Compound	Space group	System	expt.	Functional	Remark	Atomic volume [Å^3/atom]
P2SSe3Sn6	C2/m, monoclinic	-	-	r2SCAN+rVV10	-	24
CuGaGe2O6	R3, rhombohedral	-	-	HSEsol+SOC	-	10
gamma''-NbNi3	-	under uniaxial strain of -1% in the [001] direction	unstrained NbNi3 (I4/mmm): volume = 12.14 Å³/atom (diffraction)	PET-OMat-S (machine-learned potential)	-	12
AuO32Ti15	C2/m, monoclinic	-	-	r2SCANh	-	10
Ag2Ni6Pb11Sn	Pm, monoclinic	-	-	r²SCAN	-	22
BaGeLi2SSe2Te	Cm, monoclinic	-	-	HSE	-	27
Ag2IrMn3	Pm, monoclinic	-1% isotropic strain within the (001) plane	-	HSE	doubtful	16
F8GaGe2K	P-1, triclinic	-	-	r2SCAN+rVV10	-	15
BPt6Sn2	C2/m, monoclinic	-	-	r²SCAN	-	16
HgPb3Te4	Cmmm, orthorhombic	-	-	GGA-PBEsol	-	32
NOZr4	I41md, tetragonal	-	-	r²SCAN	-	16
CaClO4Re	C2/m, monoclinic	-	-	r²SCAN	-	21
AlCrPtSe4	P21/m, monoclinic	-	-	r2SCAN+rVV10	-	23
Br5Na3Rb2	C2/m, monoclinic	under uniaxial strain of +1% in the [001] direction	-	GGA-PBEsol	-	32
Cu2FeGa4	I4/mmm, tetragonal	-1% isotropic strain within the (100) plane	-	r²SCAN	-	14
As4Fe2Pd2Zr3	Pm, monoclinic	-	-	r²SCAN	-	18
La2Co2I	P-6m2	-	-	SCAN	-	25
cubic Laves phase Pt2Tm	-	-	volume = 17.97 Å³/atom (diffraction)	r²SCAN	-	18
Ga2In2PSb3	Cm, monoclinic	at 4.5 gigapascals	-	DFT-LDA	-	27
Ca2CdO3	Immm	-	-	HSE	-	14
LaNpBr6	P-6	-	-	r2SCAN+rVV10	-	30
AuGaZr2	I4/mmm, tetragonal	-	-	HSE12	-	19
Ba2O4Tc	I4/mmm, tetragonal	-	-	GGA-PBEsol	-	15
CrH5K2	P4/mmm, tetragonal	-	-	GGA-PBEsol	-	16